First-principles data

Calculations on AgSbTe3 (space group R3m, no. 160) with r2SCAN+rVV10 yield a computed smallest valence-to-conduction band separation at the same k-point of 0.16 eV.
With HSE06 hybrid DFT, we obtain for C6ON4 (space group P21/c, no. 14) a computed smallest valence-to-conduction band separation at the same k-point of 5.80 eV and a computed band gap including spin-orbit coupling of 5.80 eV.
Calculations on CaTi(BO3)2 (space group R-3, no. 148) with HSE06 hybrid DFT yield a computed smallest valence-to-conduction band separation at the same k-point of 4.97 eV, a theoretical density of 3.26 g/cc and a decomposition energy (negative if stable) of 16 meV atom⁻¹.
Calculations on Ac3NbO6Cl3 (space group P21/m, no. 11) with r2SCAN meta-GGA yield a computed smallest valence-to-conduction band separation at the same k-point of 0.86 eV and a computed band gap including spin-orbit coupling of 0.59 eV.
With HSE06 hybrid DFT, we obtain for Ba2BiRuO6 (space group Fm-3m, no. 225) a computed smallest valence-to-conduction band separation at the same k-point of 1.52 eV.
Calculations on Pr3Cu2CmO8 (space group P4mm, no. 99) with HSE06 hybrid DFT (remark: 4f levels left out) yield a computed smallest valence-to-conduction band separation at the same k-point of 1.83 eV.
With HSE06 hybrid DFT, we obtain for LaCrSeO6 (space group P-31c, no. 163) a computed smallest valence-to-conduction band separation at the same k-point of 3.90 eV.
With HSE06 hybrid DFT, we obtain for K4HgSb2 (space group R-3m, no. 166) a computed smallest valence-to-conduction band separation at the same k-point of 1.55 eV, a computed band gap including spin-orbit coupling of 1.38 eV and a computed min. direct gap (incl. SOC) of 1.38 eV.
Calculations on HfTi2O6 (space group P42/mnm, no. 136) with HSE06 hybrid DFT yield a computed smallest valence-to-conduction band separation at the same k-point of 3.85 eV and a computed band gap including spin-orbit coupling of 3.73 eV.
With HSE06 hybrid DFT, we obtain for BaSrSnO4 (space group Cmcm, no. 63) a computed smallest valence-to-conduction band separation at the same k-point of 4.42 eV, a computed band gap including spin-orbit coupling of 4.41 eV and a computed min. direct gap (incl. SOC) of 4.41 eV.
Calculations on zinc arsenide (space group P42/nmc, no. 137) (using the r²SCAN-relaxed structure) with B3LYP yield a computed smallest valence-to-conduction band separation at the same k-point of 0.82 eV. In experiments on Zn3As2 (I41/acd), the band gap is 1.0 eV.
Calculations on V3(PO4)4 (space group C2/c) with r2SCAN+U+rVV10 yield a computed smallest valence-to-conduction band separation at the same k-point of 0.59 eV.
With HSE06 hybrid DFT, we obtain for CuMgInTe3 (space group Cm, no. 8) a computed smallest valence-to-conduction band separation at the same k-point of 1.42 eV and a computed band gap including spin-orbit coupling of 1.23 eV.
With r2SCAN+rVV10, we obtain for LiTl2SnBr6 (space group P21/c, no. 14) a computed smallest valence-to-conduction band separation at the same k-point of 0.33 eV and a computed band gap including spin-orbit coupling of 0.06 eV.
With GW (G0W0 from r2SCAN), we obtain for Rb2PdF6 (space group Fm-3m, no. 225) a computed smallest valence-to-conduction band separation at the same k-point of 6.64 eV, a Z factor at the valence band edge of 0.78, a QP weight at the CBM of 0.80, a computed band gap including spin-orbit coupling of 6.56 eV and a computed min. direct gap (incl. SOC) of 6.56 eV.
With HSE06 hybrid DFT, we obtain for KScIn2Cl6 (space group R-3, no. 148) a computed smallest valence-to-conduction band separation at the same k-point of 4.08 eV and a computed band gap including spin-orbit coupling of 4.08 eV.
With r2SCAN meta-GGA, we obtain for Sc2WN4 (space group P21/c) a computed smallest valence-to-conduction band separation at the same k-point of 1.30 eV.
With HSEsol, we obtain for MgBeSi2P4 (space group Pc, no. 7) a computed smallest valence-to-conduction band separation at the same k-point of 2.32 eV, a theoretical density of 2.40 g/cc and a decomposition energy (negative if stable) of 44 meV atom⁻¹.
With HSE06 hybrid DFT, we obtain for NbP2Se6 (space group P1) a computed smallest valence-to-conduction band separation at the same k-point of 1.17 eV.
With HSE06 hybrid DFT, we obtain for sodium orthoplumbate (space group P-1, no. 2) a computed smallest valence-to-conduction band separation at the same k-point of 2.82 eV, a computed band gap including spin-orbit coupling of 2.82 eV and a computed min. direct gap (incl. SOC) of 2.82 eV.
With HSE06 hybrid DFT, we obtain for UO2I (space group Cmcm, no. 63) a computed smallest valence-to-conduction band separation at the same k-point of 1.78 eV.
Calculations on Ge2WSe7 (space group Pc) with r2SCAN+rVV10 yield a computed smallest valence-to-conduction band separation at the same k-point of 1.19 eV.
Calculations on EuMg2Sb2 (space group P-3m1, no. 164) (at the r2SCAN+rVV10 geometry) with r2SCAN0 yield a computed smallest valence-to-conduction band separation at the same k-point of 2.72 eV.
With HSE06 hybrid DFT, we obtain for Mg2CdZn2Se5 (space group I-4m2, no. 119) a computed smallest valence-to-conduction band separation at the same k-point of 2.59 eV.
With r2SCAN meta-GGA, we obtain for Ca4P2Se (space group Cmcm, no. 63) a computed smallest valence-to-conduction band separation at the same k-point of 1.58 eV.
With HSE06 hybrid DFT, we obtain for AsSe2 (space group P21, no. 4) a computed smallest valence-to-conduction band separation at the same k-point of 1.44 eV.
With HSE06 hybrid DFT, we obtain for UOBr4 (space group I4/m) a computed smallest valence-to-conduction band separation at the same k-point of 2.35 eV, a computed band gap including spin-orbit coupling of 1.93 eV and a computed min. direct gap (incl. SOC) of 2.12 eV.
With HSE06 hybrid DFT, we obtain for Cs2AuHI6 (space group I4/mmm, no. 139) a computed smallest valence-to-conduction band separation at the same k-point of 1.53 eV, a computed band gap including spin-orbit coupling of 1.35 eV and a computed min. direct gap (incl. SOC) of 1.42 eV.
Calculations on Li7GaNb2O10 (space group P-1) with HSE06 hybrid DFT yield a computed smallest valence-to-conduction band separation at the same k-point of 5.41 eV and a computed band gap including spin-orbit coupling of 5.34 eV.
Calculations on CuAu-type In0.5Ga0.5As with r2SCANh yield a computed smallest valence-to-conduction band separation at the same k-point of 0.78 eV, a theoretical density of 5.48 g/cc and a decomposition energy (negative if stable) of 24 meV atom⁻¹. When In0.5Ga0.5As (alloy, F-43m) is measured, the band gap is 0.81 eV.
With HSE06 hybrid DFT, we obtain for CdZnInSbTe2 (space group Cc, no. 9) a computed smallest valence-to-conduction band separation at the same k-point of 1.29 eV.
With HSE06 hybrid DFT, we obtain for CsLiSnSe2 (space group C2/m, no. 12) a computed smallest valence-to-conduction band separation at the same k-point of 1.88 eV, a computed band gap including spin-orbit coupling of 1.83 eV and a computed min. direct gap (incl. SOC) of 1.83 eV.